| compound | space group | observed | method | thermal expansion at 300 K (a) [ppm/K] | thermal expansion at 300 K (b) [ppm/K] | thermal expansion at 300 K (c) [ppm/K] |
|---|---|---|---|---|---|---|
| monoclinic Ga₃AlN₄ | Pm, no. 6 | - | r2SCAN meta-GGA | 3.4 | 3.6 | 3.8 |
| Nb2SnC MAX phase | P63/mmc | linear thermal expansion coefficient = 6.6 10⁻⁶/K (powder, in the basal plane, 298 to 1073 K, high-temperature X-ray diffraction), linear thermal expansion coefficient = 14.5 10⁻⁶/K (211 MAX phase, along c, high-temperature diffraction) | r2SCAN meta-GGA | 5.4 | 5.4 | 12.1 |